DFT results

Ta5Ru in C2/m by SCAN+rVV10 => density of states within about 0.2 eV of the Fermi energy 0.673 states/eV per atom
monoclinic SrScP2O8 in #12 by DFT-r2SCAN => saturation magnetisation μ_0M_s 0.070 T, Fermi-level spin polarization -94 %
orthorhombic URhRbSe3 in #63 by r²SCAN+rVV10 => D(EF) 0.35 per eV per atom
trigonal Ag2KRb3H6 in #164 by r²SCAN + spin-orbit coupling => r²SCAN bandgap including SOC 2.50 eV
rhombohedral EuCaSe2 in #166 by r²SCAN+rVV10 => theoretical electronic band gap 0.00 eV
orthorhombic Au3Fe in #59, lattice fixed to that of TaAu3 by DFT (LDA) => net spin moment 0.80 μ_B/atom [experimental value: unstrained Au3Fe (alloy, Fm-3m): saturation moment per atom 0.725 μB]
Ba3CaRh2O9 in C2/c by DFT-HSE06 => theoretical direct gap Eg^dir 0.88 eV
orthorhombic Co5LuP3 in #62 by DFT-r2SCAN => ⟨q_Bader⟩(Lu) 1.70 e, ⟨q_Bader⟩(Co) 0.09 e, ⟨q_Bader⟩(P) -0.71 e
trigonal ordered Ga0.5Al0.5Sb in #156, uniaxial strain ε = +2% along [0001] by DFT-PBEsol => atomic volume 29.1 Å^3/atom
cubic AgCoHf4 in #216, double counting: fixed, bands: r2scan, kelvin: 600 by r²SCAN+DMFT at 600 K with a fixed double counting, paramagnetic => band gap of the paramagnetic state from DMFT 0.0 eV, DMFT mass enhancement 1.03, DMFT Sommerfeld coefficient per mole of formula units 14.4 mJ/(mol K²), local magnetic moment at long times in dynamical mean-field theory 0.06 Bohr magnetons, equal-time local moment from DMFT 1.39 Bohr magnetons
ε-Ti2N, uniaxial [110] strain of +1.5%, laterally clamped by GFN1-xTB (tight binding) => lowest optical phonon frequency at Γ (imaginary shown as negative) -135.0 1/cm
monoclinic Pd5Te in #12 by DFT-r2SCAN => imaginary part of the interband dielectric function at 3 eV 11, imaginary part of the interband dielectric function at 5 eV 5.6
trigonal U2O2Se in #164 by DFT-r2SCAN => net spin moment 0.00 μ_B/atom
monoclinic TaCuSrS4 in #11, hole carriers by HSE06 + spin-orbit coupling => max. power factor/τ (T = 300 K) 11 ×10¹⁰ W/(m K² s), max. power factor/τ (T = 600 K) 30 ×10¹⁰ W/(m K² s), max. power factor/τ (T = 900 K) 41 ×10¹⁰ W/(m K² s)
monoclinic GeNb5Se8 in #12 by DFT-r2SCAN => atomic volume 20.7 Å^3/atom
Ga2AlN2As in Imm2, (100) surface, 6.8 Å film by DFT-HSE06 (remark: doubtful: it includes the strain energy of another functional's geometry) => surface energy γ 0.90 J m-2